Calculated properties

We ran r2SCAN+rVV10 on Ag2Cl8NaPt [P2/m] and found that its mean atomic volume is 23 Å³/atom. We ran r²SCAN on FePd [C2/m] and found that its mean atomic volume is 14 Å³/atom. When alpha-AlCe3 is calculated with r2SCANh, the mean atomic volume is 30 Å³/atom. Experimentally, it has a volume of 29.27 Å³/atom (diffraction). We ran r²SCAN on As2Ga3InSb2 [Fmm2] and found that its mean atomic volume is 27 Å³/atom. When Pd7Sn3 [C2/m] (biaxial ε∥ = +1%, (001) plane) is calculated with HSE03, the mean atomic volume is 17 Å³/atom. When W3Zn2CdMg6 [Fmmm] is calculated with r²SCAN, the mean atomic volume is 17 Å³/atom. We ran LDA on FeNaO3 [R-3] and found that its mean atomic volume is 10 Å³/atom. When Al2O7W2 [C2/m] is calculated with PET-OMat-S (machine-learned potential) (remark: doubtful: it relaxed to a cell whose proportions differ from the given one's by over 8%), the mean atomic volume is 12 Å³/atom. When B2 AuSc is calculated with SCAN, the mean atomic volume is 19 Å³/atom. As measured, AuSc (Pm-3m) has a volume of 19.14 Å³/atom (diffraction). We ran HISS on Co3Zn4 [R-3m] (remark: doubtful: the cells may differ in a second way, such as a distortion that only some of them made, so their differences needn't come from the stated change) and found that its mean atomic volume is 14 Å³/atom. We ran GGA-PBEsol on Ag3SbSn2 [P4/mmm] and found that its mean atomic volume is 21 Å³/atom. We ran r²SCAN on Cu3N [Pm-3m] and found that its mean atomic volume is 14 Å³/atom. Experimentally, it has a volume of 13.87 Å³/atom (diffraction). We ran HSE on Ca4MnO5 [C2/m] and found that its mean atomic volume is 13 Å³/atom. We ran HSE on RbPbRhF6 [F-43m] and found that its mean atomic volume is 15 Å³/atom. We ran vdW-DF3-opt2 on delta-CsI3Pb [Pnma] and found that its mean atomic volume is 44 Å³/atom. Experiment gives it a volume of 44.39 Å³/atom (293 K, diffraction). We ran r2SCAN+rVV10 on BrH4P [P4/nmm] and found that its mean atomic volume is 13 Å³/atom. We ran BLYP on AuTeI [P21/c] (remark: it relaxed far from the starting structure) and found that its mean atomic volume is 68 Å³/atom. Experiment gives it a volume of 32.36 Å³/atom (diffraction). When Ba3O5Zn2 [Cmce] is calculated with r²SCAN, the mean atomic volume is 17 Å³/atom. We ran r²SCAN on cubic LaMn7O12 and found that its mean atomic volume is 10 Å³/atom. We ran r2SCAN+rVV10 on C14H10ClNO2 [P-1] and found that its mean atomic volume is 10 Å³/atom. We ran r²SCAN on LuRu2Sb [Fm-3m] and found that its mean atomic volume is 17 Å³/atom. We ran PET-OMAD-S (machine-learned potential) on C3Ge3Si4 [Cm] and found that its mean atomic volume is 14 Å³/atom. We ran r2SCAN+U+rVV10 on alpha-V2O5 [Pmmn] and found that its mean atomic volume is 12 Å³/atom. Measurements on it find a volume of 12.91 Å³/atom (diffraction). We ran r²SCAN on orthorhombic perovskite CaO3V and found that its mean atomic volume is 11 Å³/atom.